Computed values

Crystal  Symmetry  lab value  Functional  Volume [Å³/atom]
UAs2  P4/nmm  volume = 21.15 Å³/atom (diffraction)  rVV10  22.1